Computed values

Task: estimate the vdW-DF-cx result for Rh3Hg2Sb (P-3m1) (remark: doubtful: it includes the strain energy of another functional's geometry).
Answer: formation energy per atom -0.06 eV/atom

Task: estimate the DFT (r2SCAN) result for CaNiN (P4₂/mmc).
Answer: atomic volume 14.6 Å^3/atom
Experimentally, CaNiN (P42/mmc) has a volume of 14.98 Å³/atom (diffraction).

Task: estimate the DFT (r2SCAN) result for Sc₂(CN₂)₃ (R-3c).
Answer: highest lattice vibrational frequency 2275 cm⁻¹, average phonon frequency 605 cm⁻¹, Debye temperature θD from the average phonon frequency 1161 K, largest phonon band gap 673 cm⁻¹, E_ZPE 112.6 meV per atom and mass-specific isochoric heat capacity at 298 K 0.831 kJ/(kg K)

Q: What does r2SCAN+rVV10, against HSE06's band edges give for tin on the tellurium site (Sn_Te) in Zn₅Te₄Se (P3m1)?
A: The depth of the donor charge transition level from the CBM is 1.49 eV, the acceptor CTL w.r.t. VBM is 0.85 eV and the min(ET − EV, EC − ET) for the deepest defect level is 0.66 eV.

Q: What does r2SCAN+rVV10 give for C₁₀H₄O₄Pb (P-1)?
A: The average Pb Bader charge is 1.47 e, the average C Bader charge is 0.30 e and the average O Bader charge is -1.25 e.

Task: estimate the DFT (r2SCAN) result for Heusler MgNi₂Sb.
Answer: K0 128 GPa

Task: estimate the hybrid DFT (HSE06) result for Rb₂Pd₃S₄ (Fddd).
Answer: computed smallest direct band-gap energy Eg,dir 2.42 eV and computed band gap including spin-orbit coupling 2.29 eV

Q: What does DFT (r2SCAN) give for SrSbTeO6 (P-31c)?
A: The B/G is 2.37, the compressional wave velocity is 5.20 km s⁻¹, the vt is 2.70 km s⁻¹, the mean sound speed is 3.02 km s⁻¹, the characteristic Debye temperature Θ is 364 K and the minimum lattice thermal conductivity is 0.97 W m⁻¹ K⁻¹.

Q: What does DFT (r2SCAN) give for K₂ZnP₄O₁₂ (Cc)?
A: The static k value is 7.3.

Task: estimate the r2SCAN + spin-orbit coupling result for CaIn₂P₂ (R-3m) (remark: The undoped crystal's own electrons and holes change the coefficient by 10 μV/K or more up to 10¹⁸ per cm³ at 900 K, and the second set's often at heavier doping and lower temperature too. Those values hang on the gap, and on giving electrons and holes the same relaxation time. r2SCAN usually makes a gap too narrow. HSE06 gives these bands a gap of 1.12 eV).
Answer: Seebeck coefficient S (undoped, DOS scattering, 600 K) 373 μV/K and Seebeck coefficient S (undoped, DOS scattering, 900 K) 319 μV/K

Task: estimate the SCAN+rVV10 result for Ag₂SiTe₃ (Imm2) (-0.75% uniaxial deformation along [100]).
Answer: E(ε) − E(0) 0.206 meV per atom and stress along the uniaxial loading direction (positive for tension) -0.288 GPa

Task: estimate the DFT (r2SCAN) result for Y₆Pt₂Sn (Immm).
Answer: ħω_p 1.50 eV, Fermi-surface rms average of vF 1.83 ×10⁵ m/s, interconnect figure of merit ρλ 44.1 ×10⁻¹⁶ Ω m², minimum plasma frequency 1.38 eV, maximum plasma frequency 1.61 eV and ρλ along the most favorable axis 36.5 ×10⁻¹⁶ Ω m²